Computed values

We ran r2SCAN on AlB2-type uranium disilicide and found that its volume per atom is 18.4 A^3/atom. As measured, USi2 (P6/mmm) has a volume of 20.08 Å³/atom (diffraction).

We ran RPBE on the (111) face of ThRu2B2 (space group Fddd) (remark: on (111), nearest to B and Ru) and found that its DFT-RPBE N2 dissociation barrier starting from the gas-phase molecule is 0.58 eV, its dissociation barrier of adsorbed N2 (RPBE) is 1.17 eV, its RPBE transition-state energy for N2 dissociation is 0.58 eV and its final-state energy EFS for N2 dissociation (adjacent fragments, RPBE) is -0.73 eV.

We ran r2SCAN on TaTiC2 (space group R3m) and found that its D(E) averaged from about 0.2 eV below to about 0.2 eV above EF is 0.322 states/eV per atom and its ⟨vF⟩ is 5.242 10⁵ m/s.

We ran r2SCAN on K2PdI3Br3 (space group R3m) and found that its magnetic moment is 0.00 μB per atom.

We ran r2SCAN on NbSiS4 (space group P-3m1) and found that its crystal density is 3.49 g/cm³, its energy relative to competing phases is 94 meV/atom, its E_coh is 4.71 eV per atom and its density of states at the Fermi level is 0.28 per eV per atom.

When cobalt(II,III) sulfide (Co3S4) (space group C2/m) is calculated with r2SCAN, the crystal density is 4.97 g/cm³, the energy relative to competing phases is 65 meV/atom and the E_coh is 4.19 eV per atom. When Co3S4 (phase not stated) is measured, the density is 4.86 g/cm³ (cubic).

When PtTe (space group P42/mmc) is calculated with PBEsol, the volume per atom is 26.1 A^3/atom. In the lab, PtTe (P63/mmc) shows a volume of 19.93 Å³/atom (diffraction).

We ran r2SCAN+rVV10 on tantalum(IV) oxide (TaO2) (space group I4_1/amd) and found that its volume per atom is 11.6 A^3/atom. Measurements on TaO2 (I41/a) find a volume of 11.31 Å³/atom (diffraction).

When delafossite AuAlO2 (space group R-3m) is calculated with r2SCANh, the calculated band-gap energy is 1.68 eV.

We ran HSE06 on BeSi2CN2 (space group Cm) and found that its calculated band-gap energy is 3.11 eV.

When rock-salt NbC (space group Fm-3m) is calculated with PBE, the E_f is -0.54 eV per atom. Experimentally, it has a formation enthalpy of -138.9 kJ/mol (298 K).

We ran r2SCAN on TaTiGe2Si2 (space group F222) and found that its D(E) averaged from about 0.2 eV below to about 0.2 eV above EF is 0.268 states/eV per atom, its shear modulus (VRH average) is 116.6 GPa, its Hill-averaged Young's modulus is 279.5 GPa, its Drude ħω_p (rms average over x, y and z) is 4.305 eV, its mean ρ0 × λ over crystal directions is 20.34 10⁻¹⁶ Ω m² and its Poisson's ratio (Voigt–Reuss–Hill average) is 0.199.

When TeBr2Cl2 (space group I-42m) is calculated with r2SCAN+rVV10, the magnetic moment is 0.00 μB per atom.

When an isolated sheet of scandium trichloride (ScCl3) (space group R-3) (2L) is calculated with LDA, the cleaving energy is 0.16 J m⁻².

When CsSb2I5Cl2 (space group Fmm2) is calculated with r2SCAN+rVV10, the electron effective mass is 0.27 m₀.

We ran PBEsol on HSE06 bands + spin-orbit coupling on rutile tin(IV) oxide (space group P4_2/mnm) and found that its electron mobility averaged over all directions at 300 K is 338.8 cm2/V·s, its electron mobility in the ab plane at 300 K is 290.2 cm2/V·s, its electron mobility along the c axis at 300 K is 435.9 cm2/V·s, its mean μe in the strained plane at 300 K is 290.2 cm2/V·s and its μe at 300 K (⊥ strained plane) is 435.9 cm2/V·s. Measurements on it find an electron mobility of 240 cm²/(V s) (single crystal, 295 K, Hall mobility, Hall effect), an electron mobility of 260 cm²/(V s) (single crystal, undoped) and an electron mobility of 260 cm²/(V s) (approximate).

We ran r2SCAN on rubidium silicate (Rb2SiO3) (space group Cmcm) and found that its calculated lowest direct bandgap is 4.24 eV.

When Pb2DyTaO6 (space group Pnma) is calculated with r2SCAN, an upper bound, the polar well depth is 0.0 meV/atom and the polarisation reversal barrier is 0.0 meV/atom.

When NiCuSn (space group I4mm) (on the lattice of NiCuAl) is calculated with PBE, the calculated band-gap energy is 0.00 eV.

We ran r2SCAN on Sr2ScTaO6 (space group C2/m) and found that its electronic dielectric constant is 4.29, its lowest optical phonon frequency ω_opt(Γ) is 64 1/cm, its highest Γ-point phonon frequency including LO–TO splitting is 838 1/cm and its average polar-mode frequency ⟨ω⟩ is 164 1/cm.

We ran PBEsol on Ti2CN (space group P4/mmm) and found that its resistivity ρ at 300 K is 14.0 μΩ cm.

When TaVMoP3 (space group P3m1) is calculated with r2SCAN, the bulk elastic modulus is 205 GPa.

When Al2Ge (space group I4/mcm) is calculated with PBEsol, the volume per atom is 18.1 A^3/atom.

We ran r2SCAN on Ca3Al2Si6 (space group P-3m1) and found that its E_f is -0.36 eV per atom.

When SmGaSb2 (space group C222_1) is calculated with r2SCAN (remark: 4f moments left out), the magnetic moment is 0.00 μB per atom.

We ran r2SCAN on Ra2ScGaO5 (space group P6_3/mmc) and found that its volume per atom is 16.9 A^3/atom.

When two-layer pseudowollastonite (monocalcium silicate) is calculated with HSE06, the electronic dielectric constant is 2.61, the lowest optical phonon frequency ω_opt(Γ) is 70 1/cm and the highest Γ-point phonon frequency including LO–TO splitting is 1178 1/cm.

When ordered Ba0.5Sr0.5Cl2 (space group P4/mmm) is calculated with PBEsol, the volume per atom is 29.5 A^3/atom.

When an isolated sheet of SnSb2Te4 (space group R-3m) (2L) is calculated with rVV10, the cleaving energy is 0.44 J m⁻².

When titanite-type CaGe2O5 (space group C2/c) is calculated with r2SCAN, the crystal density is 4.83 g/cm³, the energy relative to competing phases is -10 meV/atom and the E_coh is 5.29 eV per atom. When CaGe2O5 (phase not stated) is measured, the density is 4.86 g/cm³.

When KCuTiS3 (space group Pnma) is calculated with r2SCAN, the crystal density is 3.31 g/cm³, the energy relative to competing phases is -5 meV/atom and the E_coh is 4.36 eV per atom.

We ran HSE06 on BaPbTi2O6 (space group P4mm) and found that its calculated lowest direct bandgap is 3.83 eV, its crystal density is 6.55 g/cm³ and its energy relative to competing phases is 19 meV/atom.